First-principles data

- CdI2-type palladium ditelluride, Cr dopant on a Pd site (Cr_Pd), 1 out of 9: HSE06 average DOS within approximately ±0.4 eV of the Fermi level 0.350 states/eV per atom, spin polarization near EF 4.75 %, total magnetization of the cell 3.278 μ_B, largest local magnetic moment (spin contribution) 3.406 μ_B
- monoclinic TlMoOI4 (C2): r2SCAN+U+rVV10 absolute value of the spin moment μS at the Mo site (SOC included) 0.49 μ_B
- orthorhombic CsDyZnTe3 (Cmcm): r2SCAN+rVV10 volume 35 Å3/atom [experiment: volume = 35.46 Å³/atom (153 K, diffraction)]
- triclinic C24H27NO6 (P1): r2SCAN + SOC SOC-induced valence-band spin splitting 0.00 meV, spin-splitting energy ΔE (CB) 0.00 meV
- MgZn2Te3 (Cc), (010) surface, ending in MgZnTe2 over ZnTe, from the bulk band edges: HSE06 surface IP 5.8 eV
- alpha-silver metavanadate (C2/c): r2SCAN Ag 4d orbital occupancy per atom 9.8, occupied Ag 4d band center relative to the valence band maximum -1.66 eV, V 3d orbital occupancy per atom 3.0, occupied V 3d band center relative to the valence band maximum -4.28 eV, O 2p orbital occupancy per atom 4.8, occupied O 2p band center relative to the valence band maximum -3.60 eV
- C17H12Cl2N2O2S2 (P-1): r2SCAN+rVV10 Bader volume averaged over C sites 9.9 Å^3, Bader volume averaged over H sites 6.0 Å^3, Bader volume averaged over O sites 15.3 Å^3, Bader volume averaged over N sites 13.9 Å^3, Bader volume averaged over S sites 26.5 Å^3, Bader volume averaged over Cl sites 29.1 Å^3
- orthorhombic Ca8Pd2Au3 (Cmmm): r2SCAN spectral width of the hyperbolic regime 0.00 eV, average imaginary part of the interband relative permittivity (800–2500 nm) 41
- monoclinic Bi3(Se2O5)(SeO3)3F (P2_1): r2SCAN stiffness matrix element C11 68.9 GPa, stiffness matrix element C12 19.2 GPa, stiffness matrix element C13 20.7 GPa, stiffness matrix element C22 56.5 GPa, stiffness matrix element C23 15.5 GPa, stiffness matrix element C33 45.3 GPa
- monoclinic K3BiPu2Te6 (C2/m): HSE06 calculated bandgap energy 2.1 eV
- orthorhombic ordered Mg0.5Zn0.5Al3 (Amm2): r2SCAN L* 94, CIE a* -1, b* -2, CIELAB chroma C* 2
- coesite (silica) (C2/c), +1.6% (010) biaxial strain: Vashishta (force field) volume 12 Å3/atom [experiment: unstrained SiO2 (C2/c): volume = 11.39 Å³/atom (diffraction)]
- monoclinic TaW(001) surface (C2/m), outermost layer Ta, subsurface Ta and W: r2SCAN electron work function 3.9 eV
- orthorhombic TlIn3F10 (Pmma): r2SCAN ΔE_hull 0.0 meV/atom, energy of cohesion 4.00 eV/atom, calculated density 5.92 g/cm^3, spin-orbit-corrected formation energy per atom -2.692 eV/atom
- Fr2Ag2ZrSe4 (C222): r2SCAN+rVV10 specific heat cv at 298 K 0.203 J/g·K
- defect stannite ZnIn2Se4 (I-42m): r2SCAN+rVV10 shifted to the HSE06 gap refractive index n (λ → ∞) 2.60, ε∞ 6.75, refractive index at a wavelength of 589 nm 2.91, long-wavelength refractive-index anisotropy 0.045, Δn(589 nm) 0.142, direct-transition absorption onset at α = 1 × 10⁴ cm⁻¹ 1.85 eV [experiment: ZnIn2Se4 (I-4): electronic permittivity = 6.84 (film, nanostructure, transmittance and reflectance)]